First-principles data

compound, space group, system, functional, remark, result, experiment
P63/mmc AuSn(10-11) on C2/m HgCdO2(100), -, -, r²SCAN+rVV10, this method failed a lab check: work of separation, W_sep 0.93 J m⁻², -
ordered Sb0.5P0.5As2Al2, Imm2, -, MACE-MPA-0 (machine-learned potential), without LO-TO splitting, ω_max(Γ) 403 1/cm, -
Co3B, I-4, -, r2SCAN, -, magnetic moment 1.13 μ_B/atom, Co3B (Pnma): saturation moment per atom = 0.84 μB (printed per 3d atom)
ordered Cd0.5Mg0.5S0.25Te0.75, Pmm2, -, PET-OMAD-S (machine-learned potential), -, formation enthalpy -0.68 eV/atom, -
ZrNb3N4, Pm-3m, -, r2SCAN, -, density 8.00 g/cc; energy relative to competing phases 185 meV per atom; cohesive energy E_c 6.82 eV/atom; D(E_F) 0.45 per eV per atom, -
MgAl2O4, R3m, -, r2SCAN, -, shear modulus μ 109 GPa; Young's modulus E 276 GPa; Poisson's coefficient ν 0.27; density 3.58 g/cc; bulk modulus (K) 200 GPa; elastic anisotropy (universal index) 0.98, "MgAl2O4 (cubic spinel, Fd-3m): bulk modulus = 194 GPa (single crystal, high-pressure single-crystal XRD); MgAl2O4 (cubic, Fd-3m): shear modulus = 107 GPa (polycrystal, 293 K); MgAl2O4 (spinel, Fd-3m): Young's modulus = 238 GPa (ceramic, 298 K), Poisson's ratio = 0.26 (polycrystal, 293 K), density = 3.6 g/cm³ (298 K)"
La4YIn5, P4/mmm, -, rev-vdW-DF2, -, calculated energy band gap 0.00 eV, -
GaP(110) covered by Ti3InN(100), -, -, r²SCAN+rVV10, this method failed a lab check: work of separation, W_sep 2.10 J m⁻², -
ordered BaMg2In1.5Al0.5, P-4m2, -, r2SCAN, -, Al 3p orbital occupancy per atom 2.8; occupied Al 3p band centre relative to E_F -1.64 eV, -
PdSi2, I4/mmm, -, LDA, doubtful: it includes the strain energy of another functional's geometry, formation enthalpy -0.03 eV/atom, -
RuCo2Ni2, C2/m, "(001) surface plane, 10.6 Å thin film", HSE12s, -, calculated energy band gap 0.00 eV, -
LaPt2GeSb, P21/m, -, r2SCAN, -, elastic stiffness constant C11 181 GPa; elastic stiffness constant C12 84.1 GPa; elastic stiffness constant C13 107 GPa; elastic stiffness constant C22 192 GPa; elastic stiffness constant C23 97.7 GPa; elastic stiffness constant C33 188 GPa, -
Ba4PCl5, Immm, -, r²SCAN+rVV10, -, zz component of the P electric-field-gradient tensor in its principal axis system 1.82 ×10²¹ V/m²; EFG asymmetry (P) 0.64, -
TlIn2IO8, Cmmm, -, r2SCAN, -, electron effective mass along a 0.16 m₀; electron effective mass along the c axis 0.20 m₀; electron effective mass along the b axis 0.24 m₀, -
C4H4TlI3N2, P-1, -, r²SCAN+D3(BJ), -, lattice constant a 7.412 Å; b-axis lattice constant 9.523 Å; lattice parameter c 9.615 Å; density 3.803 g/cc; average nearest-neighbor distance 1.571 Å; minimum first-shell distance around N 1.330 Å, -
Sc2Ti2N3, R-3m, "double counting: following, bands: r2scan, kelvin: 600", r²SCAN+DMFT at 600 K, -, sensitivity of the electrical resistivity to a factor-of-ten decrease in the assumed scattering rate 86 %, -
ScZrNi10, Pmmm, -, r2SCAN, -, volume 12.5 Å3/atom, -
Ca2WO5, P21/c, -, r2SCAN, -, elastic stiffness constant C46 -6.2 GPa, -
NaSmCl4, P-1, -, HSE06, 4f levels left out, calculated E_g (direct) 5.75 eV, -
AuNpI5, C2/c, -, r²SCAN+rVV10, -, Np-projected spin moment magnitude from a calculation with spin-orbit coupling 3.01 μB, -
CaZn2Ga3, Immm, -, r2SCAN, -, ρ × λ (worst axis) 24.9 ×10⁻¹⁶ Ω m², -
Cs2GeBr5F, I4mm, -, r²SCAN with spin–orbit coupling, -, spin splitting of the valence band 0.00 meV; CB spin splitting 0.00 meV; spin-splitting coefficient α for conduction electrons 0.09 eV Å, -
LaCuO2(01-12) covered by GaAs(100), -, -, r²SCAN+rVV10, -, W_sep 0.780 J m⁻²; shortest film–substrate distance 2.00 Å; interfacial dipole 1.31 eV, -
BiCdO2Cl, P21/m, valence-band holes, r²SCAN with spin–orbit coupling, -, Seebeck coefficient at 600 K and a carrier concentration of 1e+18 cm⁻³ 773 μV K⁻¹; Seebeck coefficient at 600 K and a carrier concentration of 1e+19 cm⁻³ 574 μV K⁻¹; Seebeck coefficient at 600 K and a carrier concentration of 1e+20 cm⁻³ 378 μV K⁻¹; Seebeck coefficient at 600 K and a carrier concentration of 1e+21 cm⁻³ 195 μV K⁻¹, -
SrYO(BO3), Pnma, valence-band holes, HSE06 with spin–orbit coupling, -, maximum power factor divided by relaxation time at 300 K 10 ×10¹⁰ W/(m K² s); maximum power factor divided by relaxation time at 600 K 15 ×10¹⁰ W/(m K² s), -
Ag4ZrSe4, I-42m, -, r²SCAN+rVV10, -, formation enthalpy -0.53 eV/atom, -
ScFe, Pm-3m, -, r2SCAN, -, formation enthalpy 0.09 eV/atom, -
post-perovskite NaMgF3, -, valence-band holes, HSE06 with spin–orbit coupling, -, maximum power factor divided by relaxation time at 300 K 23 ×10¹⁰ W/(m K² s); maximum power factor divided by relaxation time at 600 K 33 ×10¹⁰ W/(m K² s); maximum power factor divided by relaxation time at 900 K 33 ×10¹⁰ W/(m K² s), -
Sc4AuGa3, P4/mmm, -, r2SCAN, -, bulk modulus B 90 GPa, -
Rb2PoI6, I4/m, -, r²SCAN+rVV10, -, Rb 4p orbital occupancy per atom 6.0; normalized first moment of the occupied Rb 4p projected density of states about the VBM -10.02 eV; Po 6p orbital occupancy per atom 3.1; I 5p orbital occupancy per atom 5.4; normalized first moment of the occupied I 5p projected density of states about the VBM -1.13 eV, -
YScSe3, C2/m, vacant yttrium site, HSE06, -, (−/3−) charge transition level above the VBM 0.97 eV; (−/3−) charge transition level below the CBM 0.47 eV, -
YSc2As3, Immm, -, r2SCAN, -, CIELAB lightness L* 70; a* value 0.00; yellowness (b*) 1; CIELAB chroma C* 1, -